CuZn2GaTe4 (P2221, no. 17)
functional: DFT (r2SCAN)
formation energy: -0.45 eV atom⁻¹

Gd2US5 (Pnma, no. 62), (001) slab, outermost layer S, subsurface S and 2 S
functional: DFT (r2SCAN)
atom-projected moment m of the U atoms closest to the surface: 1.80 Bohr magnetons
atom-projected moment m of the Gd atoms closest to the surface: 6.97 Bohr magnetons

CrIr3 (Pm-3m, no. 221)
functional: BLYP
near-Fermi-level density of states (DOS, window half-width ≈ 0.4 eV): 0.800 states/eV per atom
spin polarization ratio near the Fermi energy: 35.66 %
maximum local spin moment: 1.706 Bohr magnetons

MgLa2FeO6 (C2/m, no. 12), under an applied pressure of 2 GPa
functional: MS-B86bl
computed bandgap energy: 0.56 eV

Ca2YScS4 (P2/m, no. 10)
functional: DFT (r2SCAN)
elastic constant C44: 68.5 GPa
elastic constant C55: 68.3 GPa
elastic constant C66: 55.1 GPa
elastic constant C15: -21.0 GPa
elastic constant C25: 20.8 GPa
elastic constant C35: 0.2 GPa

Mg3GaBi2 (C2/m, no. 12)
functional: r2SCAN+rVV10
elastic constant C11: 65.7 GPa
elastic constant C12: 38.9 GPa
elastic constant C13: 28.8 GPa
elastic constant C22: 62.3 GPa
elastic constant C23: 34.8 GPa
elastic constant C33: 78.5 GPa

C17H11IN6 (Cc)
functional: r2SCAN+rVV10
average Bader volume of C: 9.9 Å3
average Bader volume of H: 6.4 Å3
average Bader volume of N: 17.4 Å3
average Bader volume of I: 55.8 Å3

Sc2Te (I4/mmm, no. 139)
functional: DFT (r2SCAN)
formation energy: -0.88 eV atom⁻¹

YAlGeO5 (Pbam, no. 55), (201) slab, outermost layer O, subsurface O, from the bulk band edges
functional: hybrid DFT (HSE06)
surface IP: 7.80 eV

MgPdCuO4 (Imma), Zn substituting for Cu, 1 in 4
functional: DFT (r2SCAN)
net magnetic moment of the simulation cell (spin only): 3 Bohr magnetons
maximum local spin moment: 0.682 Bohr magnetons

ZrPdAl2 (Pnma)
functional: DFT (r2SCAN)
formation energy: -0.75 eV atom⁻¹

U2SbN2 (I4/mmm, no. 139)
functional: PBEsol+D3(BJ)-ATM
mean atomic volume: 17.1 Å^3/atom
experiment: volume = 18.70 Å³/atom (diffraction)

paradamite (Zn2(AsO4)(OH)), mobile electrons
functional: r2SCAN + SOC
peak thermoelectric power factor per relaxation time at 300 K: 2.5 ×10¹⁰ W/(m K² s)
peak thermoelectric power factor per relaxation time at 600 K: 6.9 ×10¹⁰ W/(m K² s)
peak thermoelectric power factor per relaxation time at 900 K: 12 ×10¹⁰ W/(m K² s)

LaHg2 (P6/mmm, no. 191)
functional: DFT (r2SCAN)
bare intraband plasma frequency ħω_p: 4.71 eV
smallest principal Drude plasma energy ħω_p: 4.03 eV
lowest-energy plasmon: 6.76 eV
plasmonic FOM (−Re ε/Im ε) at 633 nm: 0.66
solar absorptance of an opaque sample: 39 %
visible light transmittance of a 10 nm film: 32 %

Ba2MnO3 (P-3m1, no. 164)
functional: PBEsol+DMFT
maximum dynamically screened moment of a d shell in the paramagnetic state: 4.889 Bohr magnetons
max. instantaneous d moment: 4.900 Bohr magnetons

YPtSb (Pnma, no. 62)
functional: DFT (r2SCAN)
shortest Pt–Sb distance: 2.67 angstrom
shortest Y–Pt distance: 3.03 angstrom

Sn3AsTe2 (C2/c, no. 15)
functional: hybrid DFT (HSE06)
computed bandgap energy: 0.00 eV

Pm-3m TbHg(100) grown on P-43m Cu3TaSe4(100)
functional: r2SCAN+rVV10
closest atomic contact across the interface: 2.74 angstrom
interface dipole (ID): -1.33 eV

Cs3Pd2Br7 (I4/mmm, no. 139)
functional: r2SCAN+rVV10
hull distance: 2 meV atom⁻¹
cohesive energy: 3.07 eV atom⁻¹
density ρ: 5.04 g/cm3

Ti8CoCu3 (P4/mmm)
functional: DFT (r2SCAN)
Vzz(Co): -0.38 ×10²¹ V/m²
Co quadrupolar asymmetry parameter ηQ: 0.00
unsigned quadrupole coupling constant (QCC) of Co: 3.90 MHz
highest NQR transition frequency for Co: 0.835 MHz

CuAu-type In0.5Ga0.5As, S_As–V_Ga, alloy in an ordered configuration
functional: hybrid DFT (HSE06)
remark: S_As–v_Ga(0) may not be converged
M_tot (q = 0): 0 Bohr magnetons

Fe3Co4Pt (P4/mmm)
functional: DFT (r2SCAN)
μ_0M_s: 2.01 T
spin polarization at the Fermi level: -53 %

Pr2Cu2O2TeSe (P4mm, no. 99)
functional: DFT (r2SCAN)
mh (∥ ab): 0.50 m_e
hole effective mass along the c axis: 3.5 m_e

LaMo2O6 (P21, no. 4)
functional: r2SCAN+DMFT at 600 K
relative DMFT spectral weight of the magnetic ions at the poorer gap edge (taken as 0 for no gap or a gap set by a wide band): 40 %